Calculated properties

We ran DFT (r2SCAN) on InZn4Au3Sr2 [P-4m2, No. 115] and found that its Drude plasma frequency is 5.16 eV, its rms Fermi velocity ⟨v_F²⟩^(1/2) is 6.77 ×10⁵ m/s, its figure of merit ρ_0λ is 13.8 ×10⁻¹⁶ Ω m², its ω_p,min is 3.27 eV, its plasma frequency along the direction where it is highest is 5.88 eV and its resistivity–mean free path product along the best axis is 10.6 ×10⁻¹⁶ Ω m². We ran BEEF-vdW on Mo12NiPtGa2 [Fm-3] and found that its E_form is -0.08 eV per atom. When OsFe2Cl8 [P1, No. 1] is calculated with r2SCAN+U+rVV10 shifted to the HSE06 gap, the static index of refraction (electronic only) is 2.18, the electronic contribution to the dielectric constant is 4.76, the refractive index n (λ = 589 nm) is 2.04, the long-wavelength birefringence is 0.379, the birefringence value (Δn) at λ = 589 nm is 0.332 and the absorption threshold for vertical transitions at α = 1 μm⁻¹ is 1.25 eV. We ran a dielectric-dependent hybrid with spin–orbit coupling on the KTaO3/LaAlxSc1−xO3 (x = 0.5) interface (substrate: SrTiO3(001)) and found that its valence band offset ΔE_v (positive if lower in LaAl0.5Sc0.5O3) is -0.127 eV, its theoretical band gap of KTaO3 is 3.85 eV and its theoretical band gap of LaAl0.5Sc0.5O3 is 6.46 eV. We ran DFT (r2SCAN) on Re4Si7 [Cm, No. 8] and found that its Pugh ratio (K/G) is 1.30, its speed of longitudinal sound waves is 6.82 km/s, its transverse speed of sound is 4.20 km/s, its mean acoustic wave velocity is 4.64 km/s, its θ_D is 577 K and its minimum phonon thermal conductivity is 1.5 W/(m·K). When the point defect La_Hf in Hf18.18Si18.18O45.45N18.18 glass (mean over sites) is calculated with hybrid DFT (HSE06) (remark: this method failed its lab check in oxides; a learned potential made the glass), the (0/-) level relative to the valence band maximum is 0.93 eV and the (0/-) level's depth below the conduction band minimum is 3.46 eV. We ran r2SCAN shifted to the HSE06 gap on CeNa2S3 [C2/m, No. 12] and found that its refractive index at 589 nm normal to the ab plane is 2.43, its index of refraction for b-polarized light (589 nm) is 2.70 and its refractive index at 589 nm for light polarized along a is 2.73. When IrNiScY [F-43m, No. 216] is calculated with DFT (r2SCAN), the E_form is -0.69 eV per atom. When Ba2PtNpO6 [C2/m] is calculated with r2SCAN shifted to the HSE06 gap, the index of refraction for 589 nm light polarized perpendicular to the bc-plane is 2.23, the refractive index at 589 nm for light polarized along c is 2.68 and the index of refraction for b-polarized light (589 nm) is 2.69. We ran r2SCAN with HSE06 band edges on the point defect O_i in columbite-type magnesium metavanadate (in the growth that favours it most) (remark: further charges may be stable) and found that its midgap formation energy is 3.42 eV. When Co3CrHf2 [R-3m, No. 166] is calculated with DFT (r2SCAN), the density of states at the Fermi level with spin-orbit coupling is 0.85 per eV per atom and the E_coh (SOC) is 5.07 eV per atom. When ZnCaBr2 [R-3m, No. 166] is calculated with DFT (r2SCAN), the lowest optical-branch frequency at the BZ center (negative for an imaginary mode) is 18.00 cm^-1, the ⟨ε_∞⟩ is 3.428, the mean long-wavelength refractive index is 1.851 and the double refraction (n_e − n_o) is -0.112. We ran r2SCAN with HSE06 band edges on the point defect Mg_Al in Ruddlesden-Popper Al2La2SrO7 (in the growth that favours it most) (remark: further charges may be stable) and found that its midgap formation energy is -0.29 eV. We ran DFT (r2SCAN) on Rh2SbAs [Pmc21] and found that its E_form is -0.50 eV per atom. We ran r2SCAN with HSE06 band edges on Ni4B3 on Si(111) (remark: this method failed its lab check) and found that its Schottky barrier Φ_n is 0.58 eV and its Schottky barrier Φ_p is 0.54 eV. We ran DFT (r2SCAN) on ZnEuH4 [Pnma, No. 62] and found that its electron effective mass for density of states calculations is 1.4 m0, its conduction band effective density of states N_c at 300 K is 4.1e+19 per cm³, its splitting between the lowest CB and the next like-spin CB is 0.00 eV, its separation between the spin-up and spin-down conduction band minima is 0.22 eV, its hole effective mass m_h* is 13 m0 and its m*_DOS,h is 15 m0. We ran DFT (r2SCAN) on LaAgIn [P-6m2] and found that its E_form is -0.53 eV per atom. When n-type carriers in MgB2C2 [Pnnm, No. 58] is calculated with HSE06 with spin–orbit coupling, the maximum PF/τ at 300 K is 20 ×10¹⁰ W/(m K² s), the maximum PF/τ at 600 K is 74 ×10¹⁰ W/(m K² s) and the maximum PF/τ at 900 K is 130 ×10¹⁰ W/(m K² s). We ran DFT (r2SCAN) on paired Ga-on-Y and Y-on-Ga antisites in orthorhombic perovskite GaYO3 (charge: 0) and found that its defect formation energy E_form of a closely spaced antisite pair is 2.64 eV. When Os2MgO6 [P42/mnm, No. 136] is calculated with hybrid DFT (HSE06), the theoretical bandgap is 1.51 eV. We ran r2SCAN+rVV10 with HSE06 band edges on N on S's site in Na2CeSb2S6 [C2/m] (site 8j at 0.24 0.17 0.73) (remark: further charges may be stable) and found that its (+/-) level relative to the valence band maximum is 0.19 eV and its (+/-) level's depth below the conduction band minimum is 1.28 eV. We ran DFT (r2SCAN) on thulium [Fm-3m, No. 225] and found that its CIELAB lightness L* is 77, its CIE 1976 a* coordinate is 0.00, its yellowness (b*) is -2 and its CIELAB chroma is 2. We ran DFT (r2SCAN) on Ca2Pd4Ge3Si [P-4m2] and found that its shear modulus μ is 28.2 GPa, its E is 77.3 GPa, its negative ratio of transverse to axial strain is 0.37, its ρ is 6.78 g/cc, its bulk modulus is 99.3 GPa and its universal anisotropy is 0.93. When IrAgBaF6 [P312, No. 149] is calculated with DFT (r2SCAN), the highest frozen-ion linear electro-optic coefficient is 0.16 pm/V. We ran DFT (r2SCAN) on the (10-14) facet of ilmenite cadmium metatitanate [R-3, No. 148] and found that its surface energy per unit area is 0.92 J/m². Experimentally, AlAs (F-43m) has a volume of 22.67 Å³/atom (diffraction). We ran DFT (r2SCAN) on B8 aluminium arsenide and found that its cell volume per atom is 18.1 Å³/atom. When Sc3YLa3Se8 [R-3m, No. 166] is calculated with r2SCAN+rVV10, the reflectivity at 450 nm is 16 %, the reflectivity at 550 nm is 9 %, the reflectivity at 633 nm is 13 % and the reflectivity at 650 nm is 14 %. When In2GeSTe2 [P3m1, No. 156] is calculated with PET-OMat-S (machine-learned potential), the single-crystal elastic constant C44 is 14.44 GPa, the ν (Hill average) is 0.314, the longitudinal wave speed c_L in a polycrystal is 3.062 km/s, the transverse acoustic velocity v_T in polycrystalline form is 1.595 km/s and the Debye temperature Θ_D from the average sound velocity is 176.4 K. When Zr3GaN [Cmcm] is calculated with DFT (r2SCAN), the electron-phonon coupling strength is 0.40, the Σλ_ν/λ for the three lowest phonon branches (ν = 1–3) is 18 %, the superconducting transition temperature is 0.39 K, the anisotropic superconducting transition temperature is 0.41 K, the McMillan T_c is 0.44 K and the Allen–Dynes T_c is 0.45 K. When Cu3Al14S24 [Cm] is calculated with DFT (r2SCAN), the E_form is -1.07 eV per atom. When the point defect v_Nb in NbAl3Ca3Si2O14 [P321, No. 150] is calculated with hybrid DFT (HSE06), the (3+/2+) level relative to the valence band maximum is 0.93 eV, the (3+/2+) level's depth below the conduction band minimum is 4.66 eV, the (0/-) level relative to the valence band maximum is 1.80 eV and the (0/-) level's depth below the conduction band minimum is 3.79 eV. When MoZr2Ge2 [P4/mbm, No. 127] is calculated with DFT (r2SCAN), the average DOS within approximately ±0.4 eV of the Fermi level is 0.348 states/eV per atom, the single-crystal elastic constant C13 is 99.41 GPa, the single-crystal elastic constant C33 is 248.3 GPa, the single-crystal elastic constant C44 is 121.5 GPa, the isotropic shear modulus μ (Hill approximation) is 73.39 GPa and the modulus of elasticity (Hill average) is 191.3 GPa.